According to r²SCAN, O6 Sb1 Sc1 Zn2 (R3) (absolute temperature 300 K) has an ω at 50% κph accumulation (100 nm grains) of 79 cm⁻¹ and an ω at 90% κph accumulation (100 nm grains) of 278 cm⁻¹.

At the r2SCAN+rVV10 level, Pb2LaUS6 (R3) shows an energy above the hull (EAH) of 86 meV per atom, a cohesive energy of 4.88 eV atom⁻¹, a calculated density of 5.85 g/cm3 and a formation energy with SOC of -1.348 eV atom⁻¹.

According to r²SCAN, Ga6 Mg5 O14 (Pmma) has a bulk modulus of 175 GPa.

At the HSE06 + spin-orbit coupling level, ordered Hg0.5Zn0.5Se (Cm) shows an undoped electrical conductivity over relaxation time at 600 K of 0.00084 ×10¹⁸ per Ω m s and an undoped electrical conductivity over relaxation time at 900 K of 0.025 ×10¹⁸ per Ω m s.

At the r²SCAN level, Ga5 Sc4 Zr1 (P4/mmm) shows an interband ε2 at 3 eV of 17 and an interband ε2 at 5 eV of 12.

According to non-SCC DFTB (tight binding), O2 Si1 (P1) has a V/N of 16.2 Å³/atom. Experimentally, it has a volume of 14.74 Å³/atom (diffraction).

At the r2SCAN+rVV10 level, ordered GaSe0.5S0.5 (P-3m1) shows a square root of the per-axis mean-square displacement (MSD) of Ga at 298 K of 0.109 Å, a square root of the per-axis mean-square displacement (MSD) of Se at 298 K of 0.108 Å and a square root of the per-axis mean-square displacement (MSD) of S at 298 K of 0.106 Å.

At the r²SCAN level, HfZr6In5 (P2/m) shows an unscreened intraband plasma energy of 2.27 eV, an unscreened plasma energy (minimum over polarisation directions) of 1.99 eV, a first (lowest) plasmon energy of 14.40 eV, a solar absorptance αs (opaque) of 43 %, a light transmittance τv of a 10 nm layer of 26 % and a hyperbolic bandwidth of 0.00 eV.

According to HSE06+D3, Bi1 Cl1 S1 (P3m1) (at the lattice parameters of BiSBr) (remark: without LO-TO splitting) has a highest-frequency Γ mode without LO–TO splitting of 262 cm⁻¹.

At the r²SCAN level, Mn4FeCo10Si5 (R-3m) shows an electron occupation of the 3p subshell per silicon atom of 3.2 and a DOS-weighted average of E − EF over occupied Si 3p states of -4.84 eV.

According to r2SCAN+U, Ba1 Fe1 O8 Se2 (P-1) (absolute temperature 600 K) has a phonon frequency below which 50% of the heat is carried of 50 cm⁻¹ and a phonon frequency below which 90% of the heat is carried of 186 cm⁻¹.

At the r²SCAN level, Ba2 O6 Pa1 V1 (Fm-3m) shows a calculated Eg (direct) of 0.62 eV and a calculated energy gap including spin-orbit interaction of 0.60 eV.

At the PBE0 level, a pair made of a lanthanum-for-hafnium substitution and an yttrium-for-hafnium substitution (La(Hf)–Y(Hf)) in ordered Hf0.5Zr0.5O2 (Pc) (long-range-ordered alloy) shows a pair binding energy (La(Hf)^0 + Y(Hf)^0 ⇌ (La(Hf)–Y(Hf))^0, energy cost of separating the pair) of 0.82 eV and a pair binding energy (La(Hf)^- + Y(Hf)^- ⇌ (La(Hf)–Y(Hf))^2-, energy cost of separating the pair) of -0.18 eV.

At the r2SCAN+rVV10 level, Mo3 Se6 Te2 W1 (P3m1) (absolute temperature 600 K) shows a cubic force at classical thermal amplitudes (% of harmonic) of 18, a percent of heat-carrying phonon scattering due to four-phonon processes of 4 and a wave-like tunneling share of κL in percent of 0.00.

At the PBEsol + spin-orbit coupling level, Au2 Pd1 Zn2 (R-3m) shows a phonon cutoff energy of 26 meV.

According to r²SCAN, W4Zn3 (P21/m) has a magnetic moment of 0.00 μB/atom.